UCoSn (space group P-62m) by r2SCAN meta-GGA => real part of the relative permittivity at 633 nm 9.5, imaginary permittivity ε″ at 633 nm 27
C18H20N4NiO6 (space group P-1), (-111) surface, ending in 2 H over 2 H and HO, from the bulk band edges by HSE06 hybrid DFT => surface IP 5.74 eV
Ba2AcNbO6 (space group R-3) by r2SCAN meta-GGA => electron DOS effective mass 2.6 m0, effective density of states in the conduction band at room temperature 1.1e+20 cm^-3, energy difference between the first and second conduction bands 0.18 eV, hole effective mass m_h* 2.2 m0, density of states effective mass of holes 10 m0, effective density of states in the valence band at room temperature 8.2e+20 cm^-3
Pb18TiSiO22 (space group I4), no spin by HSE06+D3 => computed electronic band gap 2.50 eV
alpha-W2C (space group P-3m1) by PET-MAD-S 1.6 (machine-learned potential) (remark: without LO-TO splitting) => highest-frequency Γ mode without LO–TO splitting 615 1/cm
full-Heusler MnCo2Ge, at 10 GPa by DFT (PBEsol) => net magnetization 1.25 Bohr magnetons per atom [measured: MnCo2Ge (Fm-3m) at ambient pressure: saturation moment per atom 1.267 μB (5 K, SQUID magnetometry)]
Y4MgAuZn2 (space group R-3m) by r2SCAN meta-GGA => Zn quadrupolar coupling constant C_Q (absolute value) 3.86 MHz, maximum zinc nuclear quadrupole resonance (NQR) frequency 1.16 MHz
Sc2FeRu2Rh3B2 (space group Pbam) by r2SCAN meta-GGA => Sc 3d partial density of states at the Fermi level per eV per Sc atom 0.26, Fe 3d partial density of states at the Fermi level per eV per Fe atom 0.23, Ru 4d partial density of states at the Fermi level per eV per Ru atom 0.37, Rh 4d partial density of states at the Fermi level per eV per Rh atom 0.35, B 2p partial density of states at the Fermi level per eV per B atom 0.18